Experimental results

composition	unit cell volume (lab-measured) [Å³]
In2O3 (cubic, Ia-3, 80 atoms per cell, 300 K)	1030
Ga4Bi2O9 (Pbam, Z = 2, diffraction)	388.8
Ba2CaPd3O6 (Fmmm, Z = 8, diffraction)	1493
NaBa4(BN2)3 (Im-3m, 28 atoms per cell, X-ray diffraction)	496.2
CsAuS2O8 (P21/c, Z = 4, diffraction)	773.4
Sr3NiPtO6 (K4CdCl6-type, hexagonal setting, R-3c, hexagonal axes, 66 atoms per cell, 300 K, powder X-ray diffraction)	891.8
CsFeBP3O11 (Pnma, Z = 4, 293 K, diffraction)	909.6
Cu10Sn3 (P63, Z = 2, diffraction)	365.9
Li3Tl (Fe3Al type (D0_3), Fm-3m, 16 atoms per cell)	296.9
AgLuTe2 (trigonal, CuScS2 type, P3m1, 4 atoms per cell)	110.8
ZrBe2 (AlB2 type, P6/mmm, Z = 1, X-ray diffraction)	40.95
H5C3N (Pnma, Z = 4, 100 K, diffraction)	360.7
ZnMn2O4 (hetaerolite, I41/amd, 28 atoms per cell)	303.2
CeAs (Fm-3m, 8 atoms per cell, diffraction)	222.5
PuNi2 (Cu2Mg type, Fd-3m, 24 atoms per cell, Pu-rich limit)	364.1
Ba6Na2Nb2P2O17 (P-3m1, Z = 1, diffraction)	426
BaCo2(PO4)2 (R-3, hexagonal axes, 39 atoms per cell, 4.2 K)	470.6
Mn2VGa (L21, Fm-3m, 16 atoms per cell, 298 K)	205.9
AgO (tetragonal, I41/a, 32 atoms per cell, neutron powder diffraction)	425.9
TlReO4 (P21/c, 72 atoms per cell, diffraction)	1312
ThGe (Fm-3m, 8 atoms per cell, diffraction)	221
Ca2SiO4 (gamma (olivine type), Pnma, Z = 4, ceramic, powder XRD)	384.7
Fe2Cu2Ge4O13 (P21/m, 42 atoms per cell, 290 K, diffraction)	497.5
SrNiGe (orthorhombic anti-SnFCl type, Pnma, Z = 4, 300 K, Pnma setting, X-ray diffraction)	272.5